Computed values

SnTe (Pnma) / r2SCAN with spin–orbit coupling (remark: The undoped crystal's own electrons and holes change the coefficient by 10 μV/K or more up to 10¹⁸ per cm³ at 300 K, up to 10¹⁹ at 600 K and up to 10²⁰ at 900 K, and the second set's often at heavier doping and lower temperature too. Those values, of which some even have their sign reversed, hang on the gap, and on giving electrons and holes the same relaxation time. r2SCAN usually makes a gap too narrow. HSE06 gives these bands a gap of 0.37 eV) / intrinsic charge-carrier density (n_i, 300 K) 1.5e+17 cm^-3 / intrinsic charge-carrier density (n_i, 600 K) 3.4e+18 cm^-3 / intrinsic charge-carrier density (n_i, 900 K) 1.3e+19 cm^-3
wurtzite ZnSe (P6_3mc, hexagonal), under biaxial strain of -1% in the (11-20) plane / PBEsol / minimum optical phonon frequency ω_min at the Γ point (imaginary modes negative) 52.23 cm^-1 / average lattice thermal conductivity at 300 K 16.62 W/m·K / phonon thermal conductivity κ_ph in the plane normal to c at 300 K 16.41 W/m·K / lattice thermal conductivity κ_L along c at 300 K 17.04 W/m·K / directionally averaged lattice thermal conductivity at 300 K without isotope scattering 17.38 W/m·K; vs lab value: unstrained ZnSe (F-43m): thermal conductivity 19 W/(m K) (300 K); unstrained ZnSe (sphalerite, F-43m): thermal conductivity 19 W/(m K)
intermetallic Ni4IrCu4 (I4/mmm, tetragonal) / r2SCAN / DOS(E_F) (with SOC) 0.99 per eV per atom / spin-orbit-corrected cohesive energy E_coh 4.40 eV atom⁻¹
HfSi2O6 (C2, monoclinic) / r2SCAN / bulk modulus B 25 GPa
intermetallic Ba3Pt3Zn (C2/m, monoclinic) / r2SCAN / DOS(E_F) (with SOC) 0.36 per eV per atom
CaY2O4 (Pnma) / PBE0 / calculated VBM–CBM gap 6.1 eV
intermetallic BaAu2ZnGa (I-4m2, tetragonal) / r2SCAN / optical dielectric constant (real part, 633 nm) -11 / imaginary dielectric function ε_2(633 nm) 23
cubic ZrPt3 / r2SCAN (remark: metallic, and in good metals electrons carry most of the heat) / electronic thermal conductivity LσT at 300 K (Wiedemann–Franz) 66 W/m·K / Pugh ratio (K/G) 2.18 / longitudinal speed of sound 4.75 km s⁻¹ / transverse sound velocity 2.53 km s⁻¹ / Debye-averaged speed of sound 2.83 km s⁻¹ / Debye temperature 332 K / minimum lattice thermal conductivity κ_min 0.85 W/m·K
TlAlGeS3 (P21/m, #11), Ce substituting for Ge, in the growth environment that most promotes this defect / r2SCAN with HSE06 band edges (remark: further charges may be stable) / defect formation enthalpy with the Fermi energy at midgap 2.80 eV
Sc5TiAl3 (P63/mcm) / r2SCAN / magnitude of C_Q(Al) 3.20 MHz / highest Al NQR frequency 0.892 MHz
hexagonal Ru(0001)/rhombohedral Al2O3(0001) / r2SCAN+rVV10 (remark: this method failed a lab check: work of separation) / W_sep 2.11 J m⁻²
β-Ga2Se3 (Cc) / optB88-vdW / a 6.760 Å / unit-cell parameter b 11.815 Å / cell length c 6.748 Å / β angle 108.85 deg; vs lab value: a = 6.661, b = 11.652, c = 6.649 Å (X-ray powder diffraction, on the paper's own axes)
chalcopyrite ZnSnP2, P_Sn / r2SCAN with HSE06 band edges / full width at half maximum of the emission band at 300 K for hole capture at charge 0 0.27 eV
Ta2GeC (P6_3/mmc, hexagonal) / r2SCAN / C 2p electron count per atom (filled states) 3.3 / occupied C 2p band center relative to the Fermi level -5.21 eV
silver zirconium telluride Ag2ZrTe3 (C2/m, monoclinic), (40-1) face, Te termination above a half-occupied layer of Ag and Te, from the bulk band edges / r2SCAN+rVV10 / conduction band minimum below the vacuum level 4.4 eV
intermetallic Ca3Ni4In2 (C2/m, monoclinic) / r2SCAN / NN Ni–Ni separation 2.44 Å / closest Ni–In contact distance 2.54 Å / closest Ca–Ni contact distance 2.81 Å
intermetallic PtNi3(010) slab (C2/m, monoclinic), 6.5 Å thick layer / HSE06 (remark: doubtful: the cells may be in different spin or electronic states, so their differences needn't come from the stated change) / mean density of states in a window of roughly ±0.2 eV centred on E_F 0.241 states/eV per atom / spin polarisation of the electronic states near the Fermi level -6.35 % / largest local magnetic moment (spin contribution) 1.224 μB
intermetallic Pt3Cu5 (Cmmm, orthorhombic), Cu_Pt^0 (next to 8 Cu and 4 Pt), 32-site supercell / r2SCAN / average nearest-neighbor outward relaxation at the defect site -0.040 Å / maximum change in position of a host atom 0.059 Å
intermetallic Mg10Zn3Ga3 (P-62m, hexagonal) / r2SCAN / spectral extent of optical hyperbolicity 0.00 eV / average imaginary part of the interband relative permittivity (800–2500 nm) 82
BaCaCdSb2 (Cmc21), at 600 K / r2SCAN+rVV10 / phonon frequency below which 50% of the heat is carried for a grain size of 100 nm 40 cm^-1 / phonon frequency below which 90% of the heat is carried for a grain size of 100 nm 105 cm^-1
cubic diamond (C), nearest-neighbor Si_C–Sn_C pair / r2SCAN / metastable (-/0) defect level above the top of the valence band 3.98 eV
As2Te (P-3m1) / rev-vdW-DF2 / cell volume per atom 24 A^3/atom
yttrium scandium indium nitride YSc2In2N5 (R-3m, rhombohedral), under biaxial strain of -2.25% in the (0001) plane / r2SCAN (remark: without LO-TO splitting) / highest Γ-point phonon frequency 649 cm^-1
RbPbBr3 (R-3c) / LDA / reciprocal of the direction-averaged inverse hole effective mass 0.276 m_0
thallium cadmium nickel fluoride Tl3CdNi2F9 (P-3m1, trigonal) / r2SCAN+U / conduction-band effective mass parallel to the ab plane 0.72 m_0 / electron effective mass along [001] 0.69 m_0
Ag3Ni3TeO8 (C2/m, monoclinic) / r2SCAN+U / stiffness coefficient c44 7.5 GPa / stiffness coefficient c55 4.4 GPa / stiffness coefficient c66 65.7 GPa / stiffness coefficient c15 -1.3 GPa / stiffness coefficient c25 -4.0 GPa / stiffness coefficient c35 -10.8 GPa
rutile GeO2 / r2SCAN / highest polar LO phonon frequency 822 cm^-1
potassium chromium sulfide KCr3S3 (P6_3/m, hexagonal) / r2SCAN / cell volume per atom 21 A^3/atom
calcium scandium gallium sulfide Ca2ScGaS5 (Cmc2_1, orthorhombic) / r2SCAN / static k value 16
lanthanum aluminum tin silicide La2Al4Sn3Si (Amm2, orthorhombic) / r2SCAN / mean density of states in a window of roughly ±0.4 eV centred on E_F 0.541 states/eV per atom / largest normal-mode wavenumber at the simulation cell's Brillouin-zone center 351.3 cm^-1
rubidium neptunium fluoride RbNp2F8 (C2/m, monoclinic) / r2SCAN+U / avg. Bader charge (Rb) 0.92 e / avg. Bader charge (Np) 2.65 e / avg. Bader charge (F) -0.78 e
gadolinium technetium phosphide GdTc2P2 (I4/mmm, tetragonal) / r2SCAN / formation energy -1.0 eV atom⁻¹